Simulation summary

L12 NbZn3 / DFT (r2SCAN) / solar absorptance of a flat surface 52 % / localized surface plasmon resonance quality factor −ε_1/ε_2 at 633 nm 0.00 / reflectance (633 nm) 36 %
Li (space group Im-3m), at 2 GPa / DFT-PBEsol / elastic stiffness constant C44 11.77 GPa / Poisson's ratio (Hill) 0.401; vs expt.: Li (Im-3m) at ambient pressure: Poisson's ratio 0.346 (Voigt-Reuss-Hill average of measured elastic constants); Li (bcc, Im-3m) at ambient pressure: C44 10.8 GPa (78 K)
GaAl2Sb3 (space group Imm2) / DFT-PBEsol (remark: doubtful) / total (electronic + ionic) dielectric constant 15.3
Li1 Na1 O4 S1 (space group Pnma) / DFT (r2SCAN) / formation energy per atom -2.00 eV atom⁻¹
Ac2 Ca1 Hf1 S6 (space group P21/c) / DFT (r2SCAN) / theoretical density 5.66 g/cm^3 / signed distance to the hull of all other phases (positive above) -8 meV per atom / atomization energy per atom 5.65 eV atom⁻¹
ZrSnS2Se2 (space group P2/m), sheet, 2 layers / PBE+D3(BJ) / cleavage energy E_cl 0.39 J m-2
As1 Ni1 Zr2 (space group P21/m) / DFT (r2SCAN) / theoretical density 7.44 g/cm^3 / atomization energy per atom 5.66 eV atom⁻¹ / electronic density of states at the Fermi level N(E_F) 0.62 per eV per atom
Li1 Lu3 O5 (space group C2) / hybrid DFT (HSE06) / theoretical lowest direct bandgap 5.89 eV / theoretical density 8.64 g/cm^3 / signed distance to the hull of all other phases (positive above) 48 meV per atom
LuCd2Sn (space group P4/mmm) / r2SCAN+rVV10 / photon-energy span of the hyperbolic band 0.00 eV / chroma √(a*² + b*²) 5 / L* 87 / CIELAB a* -1 / CIE 1976 colour parameter b* 5 / lowest plasma energy E_p over electric-field directions 5.36 eV
Al1 B3 O6 (space group P63/mmc) / DFT-PBE / volume per atom 11.7 Å3/atom
BaF2·H2O (space group Imm2) / r2SCAN+rVV10 / theoretical density 4.43 g/cm^3 / atomization energy per atom 4.52 eV atom⁻¹
cubic Laves phase LaAl2 (space group Fd-3m) / LAK / volume per atom 23.0 Å3/atom